Simulation summary

Compound & Symmetry & System & Theory & Remark & Result & observed \\
\hline
MnGeO & Imm2 & - & DFT-r2SCAN & - & highest phonon frequency 509 cm-1; mean phonon frequency 210 cm-1; Debye temperature of the mean phonon frequency 402 K; widest phonon gap 0 cm-1; zero point energy 39.0 meV/atom; isochoric specific heat at 298 K 0.470 J/(g K) & - \\
K2NiF4-type calcium orthogermanate & I4/mmm & -1.5% biaxial strain parallel to (001) & DFT (LDA) & - & electron effective mass 0.47 electron masses & - \\
monoclinic PtIrGe₂(010) & P2₁/m & 7.4 Å thick film & DFT-HSE06 & - & computed band gap 0.0 eV & - \\
rhombohedral Ni₂NaAtO₆ & R3 & - & r²SCAN+U shifted to the HSE06 gap & - & refractive index at 589 nm (across c) 2.80; refractive index at 589 nm (along c) 2.61 & - \\
monoclinic CuO (cupric oxide) & Cc & - & r²SCAN+U & - & largest atomic moment 0.66 μB; magnetisation 0.00 T; lead of parallel spins over the best other order -28 meV per magnetic atom & CuO (C2/c): ordered moment = 0.64 μB (for Cu) \\
cubic Nb₁₃Ge₃ & Fm3̄ & spin-orbit: if heavy & r²SCAN with the coupling to phonons & - & Sommerfeld coefficient γ in r2SCAN, with any correction for spin-orbit coupling 82.42 mJ/(mol K²) & - \\
cubic InNiTl₂F₆ & Fm3̄m & - & r²SCAN+U & - & energy above hull 129 meV/atom; density 7.37 g/cm³; formation energy with spin-orbit coupling -2.113 eV/atom & - \\
orthorhombic Zn₂BaO₃ & Immm & - & TASK & - & hole mass (harmonic mean over directions) 0.974 m_e & - \\
hexagonal ZnMgO₂ & P6̄m2 & under 8 GPa pressure & HSE06+BSE & - & refractive index at 589 nm with excitons 1.949 & - \\
orthorhombic TiCu₂ & Cmcm & - & PBEsol+DMFT & - & largest lasting moment of a d shell in the paramagnet 0.318 μB; largest instantaneous moment of a d shell 1.693 μB; mass enhancement of the quasiparticles 1.371 & - \\
rutile tin dioxide & P4₂/mnm & sodium in an interstitial position (Naᵢ) & DFT-HSE06 & - & transition level below conduction band (+1/0) 0.03 eV & - \\
rhombohedral tungsten disulfide & - & sulfur-on-tungsten antisite (S_W) & DD-RSH-CAM & - & transition level above valence band (0/-1) 0.82 eV; transition level below conduction band (0/-1) 0.81 eV; transition level above valence band (-1/-2) 1.43 eV; transition level below conduction band (-1/-2) 0.21 eV & - \\
antifluorite lithium selenide & - & - & revPBE & - & computed band gap 3.1 eV & - \\
LaCoGaN & P4/nmm & - & DFT-r2SCAN & - & formation energy -0.8 eV per atom & - \\
triclinic NbKCsSeS₂ & P1̄ & - & r²SCAN+rVV10 & - & electron density of states mass 2.0 m_e; effective density of conduction states at 300 K 7.1e+19 per cm³; distance to the next conduction band 0.38 eV; hole mass 3.2 m_e; hole density of states mass 6.7 m_e; effective density of valence states at 300 K 4.4e+20 per cm³ & - \\
CuAl₂(110) [I4/mcm]/YPt₂(111) [Fd3̄m] & - & - & r²SCAN+rVV10 & - & work of separation 3.39 J/m²; shortest distance across 2.43 Å; contact potential -0.46 eV & - \\
orthorhombic Ga₉Pt₂Y₃ & Immm & - & DFT-r2SCAN & - & mean Bader charge (Y) 1.65 e; mean Bader charge (Pt) -1.47 e; mean Bader charge (Ga) -0.22 e & - \\
Sr2Rh4GeAs3 & P-4m2 & - & DFT-r2SCAN & - & states at the Fermi level per eV per atom of its element (Sr 4d) 0.34; states at the Fermi level per eV per atom of its element (Rh 4d) 0.60; states at the Fermi level per eV per atom of its element (Ge 4s) 0.037; states at the Fermi level per eV per atom of its element (Ge 4p) 0.40; states at the Fermi level per eV per atom of its element (As 4s) 0.023; states at the Fermi level per eV per atom of its element (As 4p) 0.34 & - \\
cubic PtRhMnTi & F4̄3m & - & r²SCAN + SOC & - & orbital moments (spins along a, Ti) 0.008 μB; orbital moments (spins along a, Mn) 0.014 μB; orbital moments (spins along a, Rh) 0.027 μB; orbital moments (spins along a, Pt) 0.037 μB & - \\
tetragonal Sn₄RuCo & I422 & - & DFT-r2SCAN & - & bulk modulus 113 GPa & - \\
trigonal LuH₃ (lutetium trihydride) & P3̄c1 & - & DFT-r2SCAN & has imaginary modes; without LO-TO splitting & highest zone-center phonon 1446 cm⁻¹ & - \\
orthorhombic AgCeCsS₃ & Cmcm & - & r²SCAN+rVV10 & - & field gradient Vzz (Ce) 7.76 ×10²¹ V/m²; field gradient's asymmetry (Ce) 0.84 & - \\
tetragonal Mn₄VTa₃ & P4/mmm & - & DFT-r2SCAN & - & electrons per atom (filled shells, Ta 5d) 4.0; band centre from the Fermi level (filled shells, Ta 5d) -2.91 eV; electrons per atom (filled shells, V 3d) 3.9; band centre from the Fermi level (filled shells, V 3d) -2.09 eV; electrons per atom (filled shells, Mn 3d) 5.9; band centre from the Fermi level (filled shells, Mn 3d) -2.28 eV & - \\
triclinic Ga₃ScLa₄O₁₂ & P1̄ & - & DFT-r2SCAN & - & computed band gap 5.0 eV & - \\